barium tantalum vanadium oxide BaTa₂V₂O₁₁ (R-3m, No. 166) | HSE06 | computed least direct gap 4.11 eV | computed band gap with spin-orbit coupling 4.01 eV | computed least direct gap with spin-orbit coupling 4.01 eV [measured: band gap = 2.36 eV (powder, UV-vis diffuse reflectance)]
Cd₃SSe₂ (P3m1, No. 156) | PBEsol | lowest optical phonon at the zone centre (negative if imaginary) 21.98 cm⁻¹
lanthanum gadolinium oxide La₁₅GdO₂₄ (C2, No. 5), (110) surface, terminated by La₃O₄ over LaO₂, from the bulk band edges | HSE06 | surface ionization energy 5.08 eV
manganese rhodium arsenide MnRhAs₂ (Pmc2₁, No. 26) | r²SCAN | plasma frequency 2.54 eV | rms Fermi velocity 3.00 ×10⁵ m/s | resistivity times mean free path 24.9 ×10⁻¹⁶ Ω m² | lowest plasma frequency 2.06 eV | highest plasma frequency 3.12 eV | resistivity times mean free path along best axis 17.5 ×10⁻¹⁶ Ω m²
iridium indium boride Ir₂InB (Cmcm, No. 63), -0.5% uniaxial strain along [010] | PBEsol (remark: doubtful: the average over energy may be far from the value at the Fermi level itself, and can even change the other way) | density of states within about 0.2 eV of the Fermi level 0.312 states/eV per atom
bismuth iridium sulfide BiIrS (P2₁3, No. 198) | r2SCAN + SOC (remark: The undoped crystal's own electrons and holes change the coefficient by 10 μV/K or more up to 10¹⁹ per cm³ at 900 K, and the second set's often at heavier doping and lower temperature too. Those values hang on the gap, and on giving electrons and holes the same relaxation time. r2SCAN usually makes a gap too narrow. HSE06 gives these bands a gap of 1.20 eV) | undoped Seebeck coefficient (600 K) 129 μV/K | undoped Seebeck coefficient (900 K) 82 μV/K
MgCl₂(0001) (P-3m1)/KDyS₂(10-14) (R-3m) stack | r2SCAN+rVV10 | work of separation 0.196 J/m² | shortest distance across 3.26 Å | interface dipole -0.203 eV
beta-Cr₂N (P-31m, No. 162) | PBEsol+DMFT | largest lasting moment of a d shell in the paramagnet 0.490 μB | largest instantaneous moment of a d shell 2.076 μB | mass enhancement of the quasiparticles 1.560
beta-Zn₂P₂O₇, (110) surface | r²SCAN | surface energy 0.45 J/m²
beta-LiUO₂(AsO₄) (P-1, No. 2) | r²SCAN | energy above hull 0.0 meV/atom | cohesive energy 5.41 eV/atom | density 5.29 g/cm³ | formation energy with spin-orbit coupling -2.427 eV/atom
Cu2InAlS4 (I-4), (110) surface, ending in CuInS2 over S, from the bulk band edges | r²SCAN | surface electron affinity 4.18 eV
Sc-Ti-Pd compound ScTi₂Pd₃ (Cmmm, No. 65) | r2SCAN + SOC | magnetic anisotropy constant 0.024 MJ/m³ | magnetic anisotropy energy 0.0098 meV per magnetic atom
C₁₃H₇Cl₂N₂O₂ (P-1, No. 2) | r2SCAN+rVV10 shifted to the HSE06 gap | computed onset above band gap 0.06 eV | onset of direct absorption at 10 per μm 2.17 eV | direct absorption at 589 nm 0.00 per μm | efficiency of an ideal solar cell 0.5 μm thick by direct absorption 7.6 %
Cr-Ga-Al compound CrGaAl (P4₂/mmc, No. 131) | r²SCAN | reflectance (450 nm) 59 % | reflectance (550 nm) 50 % | reflectance (633 nm) 44 % | reflectance (650 nm) 43 %
Sc-Al compound Sc₅Al₄ (P6₃/mcm, No. 193) | r2SCAN, from the optical spectrum | plasma energy of the free electrons 2.09 eV
bismuth gallium oxide Bi₂₅GaO₃₉ (P1, No. 1), Biᵢ center | HSE06 | transition level above valence band (+3/+1) 2.58 eV | transition level below conduction band (+3/+1) 0.84 eV
niobium nitride Nb₃N₂ (R-3c, No. 167) | r²SCAN | resistivity at 300 K 47.0 μΩ cm
P-6m2 NbN(10-11) on P63/mmc Ti3AlC2(0001) | r2SCAN+rVV10 | work of separation 3.80 J/m² | shortest distance across 2.58 Å | contact potential -0.848 eV
In2O3 (Pbcn), +0.75% uniaxial strain along [010] | r²SCAN | lowest optical phonon at the zone centre (negative if imaginary) 96.44 cm⁻¹ | mean electronic relative permittivity 4.694 | long-wavelength refractive index (mean over directions) 2.167 [measured: unstrained In2O3 (Ia-3): electronic permittivity = 4.08 (single crystal); unstrained In2O3 (cubic, Tl2O3 type, Ia-3): refractive index = 2.08 (at 589.3 nm)]
rubidium erbium vanadium oxide Rb₃ErV₂O₈ (P-3m1, No. 164), +1.2% biaxial strain in the (11-20) plane | PBEsol (remark: not the ground state) | largest spin moment on one atom 2.878 μB | energy relative to the unstrained cell 0.950 meV/atom | mean in-plane stress, positive in tension 1.020 GPa
ordered In₀.₂₅Al₀.₇₅BAs₂ (Cm, No. 8), neutral As_{B} center (site 2 of 4), 48-atom cell, from the pure elements | HSE06 (remark: doubtful: it includes the strain energy of another functional's geometry) | formation energy 0.73 eV
film of CaPb₃ on O-terminated diamond(111) | r2SCAN with HSE06 band edges (remark: this method failed its lab check) | electron barrier 4.13 eV | hole barrier 1.16 eV
rubidium sodium iridium chloride Rb₂NaIrCl₆ (I4/m, No. 87) | PBEsol | lowest optical phonon at the zone centre (negative if imaginary) 31.39 cm⁻¹ | mean electronic relative permittivity 3.270 | long-wavelength refractive index (mean over directions) 1.808
Hg3GeS2F6 (P-3m1) | r2SCAN+rVV10 shifted to the HSE06 gap | refractive index at 589 nm (across c) 2.11 | refractive index at 589 nm (along c) 1.88